Simulation summary

r²SCAN gives magnesium calcium rhodium germanide (MgCaRh2Ge2) (space group P4mm) a computed band gap of 0.00 eV.
r²SCAN+U+rVV10 gives Co(H2PO4)2·2H2O (space group P21/c) a vibrational free energy (50 K) of 173 meV/atom, a vibrational free energy (100 K) of 172 meV/atom, a vibrational free energy (200 K) of 166 meV/atom, a vibrational free energy (298 K) of 155 meV/atom, a vibrational free energy (600 K) of 100 meV/atom and a vibrational free energy (1000 K) of -16 meV/atom.
r²SCAN predicts that barium lanthanum iridium oxide (Ba2LaIrO6) (space group Fm-3m) has a log moment slope with log volume of 0.07 and a hydrostatic bulk modulus of 138 GPa.
PBEsol gives Ba2InGa3 intermetallic (space group Cm) a longitudinal speed of sound in a polycrystal of 3.486 km/s, a transverse speed of sound in a polycrystal of 2.140 km/s and an elastic Debye temperature of 236.1 K.
r²SCAN+rVV10 gives C16H14CuO6 (space group P21/c) a field gradient Vzz (Cu) of -16.9 ×10²¹ V/m², a field gradient's asymmetry (Cu) of 0.45, a quadrupole coupling size (Cu) of 90.0 MHz and a highest NQR line (Cu) of 46.5 MHz.
DD-RSH-CAM predicts that Sn_{Sb} in S9Sb8Se3 (space group P-1) (atomic position 2i: 0.14, 0.82, 0.53) has a transition level above valence band (+1/-1) of 0.58 eV and a transition level below conduction band (+1/-1) of 1.08 eV.
r²SCAN shifted to the HSE06 gap with spin–orbit coupling predicts that Ba2HOAt (space group C2/m) has a refractive index at 589 nm (at 21° from a) of 2.06, a refractive index at 589 nm (at 49° from c) of 2.10 and a refractive index at 589 nm (along b) of 2.10.
r²SCAN+rVV10 gives lithium cerium yttrium sulfide (LiCeYS4) (space group Imma) an electron density of states mass of 26 m_e, an effective density of conduction states at 300 K of 3.3e+21 per cm³, a distance to the next conduction band of 0.00 eV, a hole mass of 1.4 m_e, a hole density of states mass of 6.4 m_e and an effective density of valence states at 300 K of 4.1e+20 per cm³.
HSE06 gives zinc metagermanate (ZnGeO3) (space group Amm2) a computed smallest direct gap of 3.371 eV.
r²SCAN and HSE06 gives Gd3Y5O12 (space group P1) (remark: signs depend on the cell's orientation) a piezoelectric strain coefficient (d11) of 0.1 pC/N, a piezoelectric strain coefficient (d12) of 0.0 pC/N, a piezoelectric strain coefficient (d13) of 0.0 pC/N, a piezoelectric strain coefficient (d14) of 0.0 pC/N, a piezoelectric strain coefficient (d15) of 0.1 pC/N and a piezoelectric strain coefficient (d16) of 0.0 pC/N.
r²SCAN+rVV10 predicts that C30H22Co2N4O10 (space group P-1) has an effective density of valence states at 300 K of 1.2e+21 per cm³, a distance to the next valence band of its spin of 0.13 eV and a distance to the valence top of the other spin of 0.29 eV.
r²SCAN predicts that UCoGa intermetallic (space group P-62m) has a states at the Fermi level per eV per atom of its element (U 6d) of 0.40, a states at the Fermi level per eV per atom of its element (U 5f) of 1.01, a states at the Fermi level per eV per atom of its element (Co 3d) of 0.27, a states at the Fermi level per eV per atom of its element (Ga 4s) of 0.019 and a states at the Fermi level per eV per atom of its element (Ga 4p) of 0.24.
optB88-vdW predicts that AuSn2 intermetallic (space group R-3m) has a lowest optical phonon at the zone centre (negative if imaginary) of 82.90 cm⁻¹.
r²SCAN predicts that blödite (Na2Mg(SO4)2·4H2O) has an electronic permittivity of 2.23, an ionic permittivity of 3.27, a refractive index of 1.49, a birefringence of 0.005, a reflectance below the gap of 0.039 and an electronic polarisability of 17.0 Å³ per formula unit. In the lab, it shows a refractive index of 1.486 (bloedite, at 589 nm) and a size of the birefringence of 0.004 (bloedite, single crystal, at 589 nm).
HSE06 gives cubic cesium lead chloride (space group Pm-3m) (geometry optimized at the r²SCAN+rVV10 level) a computed band gap of 2.65 eV.
HSEsol gives zincblende cadmium telluride (space group F-43m) a TO phonon at Γ of 144 cm⁻¹. As measured, it has a zone-centre TO phonon of 141 cm⁻¹ (300 K, neutron scattering).
vdW-DF-cx gives zincblende mercury selenide (space group F-43m) a computed band gap of 0.00 eV. When it is measured, the band gap is 0.0 eV (zero-gap material).
r²SCAN gives a (1 0 0) slab of TiCo4Al3 intermetallic (space group I4/mmm) a work function of 4.80 eV.
r²SCAN gives BaBe2Ge2O7 (space group Pmn21) an energy above hull of 0.0 meV/atom, a cohesive energy of 5.64 eV/atom and a density of 4.82 g/cm³.
r²SCAN+U predicts that indium neptunium bromide (In3NpBr6) (space group P21/c) has a mean Bader basin volume (In) of 32.8 Å³, a mean Bader basin volume (Np) of 22.2 Å³ and a mean Bader basin volume (Br) of 40.8 Å³.
r²SCAN predicts that Ga2O3 (space group R-3) has a gap slope with pressure of 49.9 meV/GPa, a computed gap slope with log volume of -9.25 eV, a computed least direct gap slope with log volume of -9.41 eV and a hydrostatic bulk modulus of 185 GPa. As measured, Ga2O3 (C2/m) has a bulk modulus of 182.6 GPa (single crystal, resonant ultrasound spectroscopy).
r²SCAN with HSE06 band edges gives B_{Ge} in GaGeNSr2 (space group P21/m) (at the chemical potential limit most favorable to the defect) (remark: further charges may be stable) a formation energy with Fermi level in mid gap of 3.74 eV.
HSE06 with spin–orbit coupling gives hole carriers in monoclinic tungsten trioxide (space group P21/c) a Seebeck coefficient at 600 K (doping 1e+18 per cm³) of 815 μV/K, a Seebeck coefficient at 600 K (doping 1e+19 per cm³) of 617 μV/K, a Seebeck coefficient at 600 K (doping 1e+20 per cm³) of 419 μV/K and a Seebeck coefficient at 600 K (doping 1e+21 per cm³) of 227 μV/K.
r²SCAN+rVV10 gives AsBrRa2 (space group R-3m) an energy above hull of 0.0 meV/atom, a cohesive energy of 3.73 eV/atom, a density of 6.05 g/cm³ and a formation energy with spin-orbit coupling of -1.756 eV/atom.
r²SCAN with spin–orbit coupling predicts that Rb2IrF6 (space group P-3m1) has a magnetic anisotropy constant of -16.5 MJ/m³ and a magnetic anisotropy energy of -15 meV per magnetic atom.
r²SCAN with HSE06 band edges predicts that Ge_{B} in calcite-type scandium borate (at the chemical potential limit most favorable to the defect) (remark: further charges may be stable) has a formation energy with Fermi level at valence band top (charge +1) of -1.88 eV, a formation energy with Fermi level at valence band top (charge 0) of 2.72 eV and a formation energy with Fermi level at valence band top (charge -1) of 6.91 eV.
r²SCAN gives potassium lithium beryllium chloride (KLiBeCl4) (space group P21/m) an energy above hull of 25 meV/atom, a cohesive energy of 3.58 eV/atom and a density of 2.05 g/cm³.
r²SCAN predicts that a (1 1 0) slab of barium scandium gold telluride (BaScAuTe3) (space group Cmcm) (film 4.2 angstroms in thickness) (remark: doubtful: the cells may differ in a second way, such as a distortion that only some of them made, so their differences needn't come from the stated change) has a surface electron affinity of 3.85 eV.
r²SCAN+rVV10 gives GaBO3(10-14)/SrGeO3(10-1) a work of separation of 0.81 J/m², a shortest distance across of 1.88 Å and an interface dipole of 0.42 eV.
r²SCAN gives neutral V_{Mg} in lanthanum scandium magnesium oxide (La2ScMgO) (space group P4/mmm) (at the Mg-rich extreme) a formation energy of 1.49 eV.
HSE06 gives Lu2SnAt2 (space group R-3m) a computed band gap of 0.36 eV.
HSE06 predicts that C6H12Cl2GeSe2(1 1 0) surface (space group Cmc21) (outermost layer H, subsurface Ge, from the bulk band edges) has a surface electron affinity of 1.86 eV.